Formula & Space group & Case & Functional & Remark & Result & experiment \\
\hline
GaInMg & F$\bar{4}$3m, No. 216 & - & DFT-r2SCAN & - & perceptual lightness L* 85; a* coordinate in CIELAB color space -8; CIELAB b* (+ yellow, − blue) -6; colour coordinate C* (CIELAB) 10 & - \\
Cr$_2$MnS$_6$Tl$_3$ & C2/m, No. 12 & - & DFT-r2SCAN & - & DOS at E$_F$ with SOC 0.26 per eV per atom & - \\
GaGe$_3$La$_2$Zn$_4$ & P$\bar{4}$m2, No. 115 & - & DFT-r2SCAN & - & worst-axis ρ$_{0λ}$ 72.2 ×10⁻¹⁶ Ω m² & - \\
C$_{14}$H$_4$N$_2$O$_8$Pb$_2$ & C2/c, No. 15 & - & r2SCAN+rVV10 & - & Pb 6s electron count per atom (filled states) 1.9; DOS-weighted average of E − E$_{VBM}$ over occupied Pb 6s states -4.99 eV; Pb 6p electron count per atom (filled states) 0.9; DOS-weighted average of E − E$_{VBM}$ over occupied Pb 6p states -3.20 eV; C 2p electron count per atom (filled states) 2.4; DOS-weighted average of E − E$_{VBM}$ over occupied C 2p states -5.32 eV & - \\
(110) beta-BFO surface & Pnma, No. 62 & - & r2SCAN+U & - & surface energy γ 0.88 J/m^2 & - \\
Br$_5$C$_2$Cl$_6$SeTa & Cmc2$_1$, No. 36 & - & rVV10 & without LO-TO splitting & ω$_{max}$(Γ) 711 cm⁻¹ & - \\
AgPd & P4/nmm, No. 129 & (2+2) SL & DFT-r2SCAN & - & 300 K lattice-scattering resistivity in the basal plane 3.754 μΩ·cm; ρ$_{ph}$(300 K) along c 3.877 μΩ·cm; EPC constant λ 0.141; electron mean free path at 300 K 29.82 nm & - \\
CuO$_7$Rb$_4$Si$_2$ & P$\bar{1}$, No. 2 & at 300 kelvin & DFT-r2SCAN & - & median velocity of phonons carrying heat along the worst-conducting direction 1.3 km/s; median τ$_{ph}$ (heat carriers, lowest-κ direction) 4.7 ps & - \\
AlAu$_7$ & I4/mmm, No. 139 & - & DFT (LDA) & doubtful: it includes the strain energy of another functional's geometry & E$_f$ -0.12 eV/atom & - \\
FeMnSn$_4$ & I422, No. 97 & substitutional Cd on the Mn site, 1/4 substitution & DFT-PBEsol & - & density of states within about 0.4 eV of the Fermi energy 0.625 states/eV per atom; spin polarization ratio near the Fermi energy -23.27 %; total magnetic moment per cell 10.37 μ_B; largest local magnetic moment (spin contribution) 2.288 μ_B & - \\
Ge$_4$Se$_3$Te & Cmmm, No. 65 & - & DFT-PBEsol & - & E$_f$ -0.19 eV/atom & - \\
InN$_4$ScY$_2$ & P4/mmm, No. 123 & +3% (001) biaxial strain & DFT-r2SCAN & - & (001) out-of-plane strain -1.642 % & - \\
HfTe3 & P21/m & (001) surface, ending in 2 Te over Hf & r2SCAN+rVV10 & - & work function Φ 5.04 eV & - \\
Ag$_4$GaSn & Imma, No. 74 & - & DFT-r2SCAN & - & average net Bader charge per Ag atom -0.13 e; average net Bader charge per Ga atom 0.30 e; average net Bader charge per Sn atom 0.21 e & - \\
Ca$_2$Cu$_2$Ni & Immm, No. 71 & - & DFT-r2SCAN & - & Ca-site V$_{zz}$ -2.17 ×10²¹ V/m²; Ca-site field-gradient asymmetry parameter 0.39; absolute value of eQV_zz/h at the calcium nucleus 2.14 MHz; position of the highest-frequency peak in the calcium NQR spectrum 0.452 MHz; Ni-site V$_{zz}$ -2.29 ×10²¹ V/m²; Ni-site field-gradient asymmetry parameter 0.16 & - \\
AsCs$_2$Tl & P2$_1$/m, No. 11 & - & HSE12s & - & theoretical direct band gap 0.418 eV & - \\
As$_3$Ir$_4$La$_2$Ni & P$\bar{4}$m2, No. 115 & iridium-193 Mössbauer spectra & DFT-r2SCAN & - & mean IS (vs. metallic Ir) -0.37 mm/s & - \\
ZrCo & Pnma & - & DFT-r2SCAN & - & logarithmic volume derivative of the magnetic moment 5.32; K 117 GPa & ZrCo (Pm-3m): bulk modulus = 140 GPa (polycrystal, 296 K, ultrasonic) \\
Mg$_3$O$_4$V & Cmmm, No. 65 & - & r2SCAN+U & - & shear modulus 127 GPa; Young's modulus of elasticity 306 GPa; Poisson ratio (ν) 0.20; mass per unit volume 4.10 g/cc; K 172 GPa; universal anisotropy index A^U 0.01 & - \\
tetragonal EuCu$_{4}$P$_{3}$ (europium copper phosphide) & P4/mmm & - & DFT-r2SCAN & - & occupied P 3p band centre relative to E$_F$ -4.62 eV & - \\
La$_2$MgP$_4$Pt$_3$ & P$\bar{4}$m2, No. 115 & - & DFT-r2SCAN & - & absolute value of eQV_zz/h at the magnesium nucleus 0.637 MHz; position of the highest-frequency peak in the magnesium NQR spectrum 0.191 MHz & - \\
Ir$_2$P$_2$Sr & P3$_2$21, No. 154 & - & DFT-r2SCAN & - & α$_a$ (300 K) 7.5 ×10⁻⁶ K⁻¹; coefficient of linear thermal expansion (CLTE) parallel to b at 300 K 7.5 ×10⁻⁶ K⁻¹; linear thermal expansion coefficient along the c axis at 300 K 5.8 ×10⁻⁶ K⁻¹ & - \\
Bi$_2$Pt$_3$Sn & Cmcm, No. 63 & - & DFT-r2SCAN & - & Pt 5d electron count per atom (filled states) 9.1; occupied Pt 5d band centre relative to E$_F$ -3.47 eV; Sn 5s electron count per atom (filled states) 1.5; occupied Sn 5s band centre relative to E$_F$ -7.73 eV; Sn 5p electron count per atom (filled states) 2.5; occupied Sn 5p band centre relative to E$_F$ -3.84 eV & - \\
Na$_3$NpTe$_8$Y$_3$ & R$\bar{3}$m, No. 166 & - & r2SCAN+rVV10 & - & E above hull 41 meV/atom; cohesive energy E$_c$ 4.22 eV/atom; mass per unit volume 5.35 g/cc; formation enthalpy with spin-orbit coupling -1.453 eV/atom & - \\